First-principles data

Within PBE0, zinc-blende CdS in F-43m (at 1 GPa) is found to have a computed electronic band gap of 2.92 eV. Experiment gives CdS (sphalerite, F-43m) at ambient pressure a band gap of 2.42 eV (298 K).

Within DFT (r2SCAN), Lu<sub>6</sub>Ir<sub>2</sub>Al in Immm is found to have a total magnetic moment per atom of 0.00 Bohr magnetons per atom.

CrBO3 in Pnma (double counting: following, kelvin: 600) was studied in PBEsol+DMFT at 600 K, paramagnetic, where its paramagnetic DFT+DMFT gap equals 2.5 eV, its largest screened local moment along one axis from paramagnetic DMFT equals 3.0 μ_B and its maximum instantaneous local moment along a single axis (DMFT) equals 3.09 μ_B.

CuAl3As2Se2 in P-4m2 was studied in DFT (r2SCAN) (remark: without LO-TO splitting), where its highest Γ-point phonon frequency equals 404 cm-1.

Within DFT (PBEsol), Ti<sub>4</sub>C<sub>3</sub>N in Pm-3m is found to have a B<sub>0</sub> of 279 GPa.

Within DFT (r2SCAN), La<sub>3</sub>MgN in Pm-3m is found to have a formation energy from the elements of -0.71 eV/atom.

A sheet of In6Se5S in Cm (1 layer) was studied in PBE+D3(BJ), where its cleaving energy equals 0.31 J m⁻².

Within r2SCAN+rVV10, CsLi<sub>2</sub>Cl<sub>3</sub> in Cmcm is found to have a volume per atom of 25.6 Å³ per atom.

ordered Zr<sub>0.5</sub>Ti<sub>0.5</sub>Ge in Amm2 (-1% (001) biaxial strain) was studied in DFT (LDA), where its volume per atom equals 16.5 Å³ per atom.

BaCoAlO<sub>4</sub> in Pm was studied in r2SCAN+U, where its volume per atom equals 15.2 Å³ per atom.

YSeH in P-6m2 (+2.4% [11-20] uniaxial strain) was studied in DFT (PBEsol), where its unit cell dimension c equals 3.837 Å, its calculated density equals 5.763 g/cm3, its mean distance to the closest neighbouring atom equals 2.421 Å, its d<sub>min</sub>(Se–first shell) equals 2.890 Å, its longest Se–neighbour distance in the first coordination sphere equals 2.944 Å and its average strain perpendicular to the loading direction equals -0.462 %. Measurements on unstrained YSeH (P-6m2) find c = 3.888 Å.

Within r2SCAN+D4, Li<sub>5</sub>Ti<sub>2</sub>(N<sub>3</sub>)N<sub>4</sub> in R-3m is found to have a volume per atom of 9.4 Å³ per atom.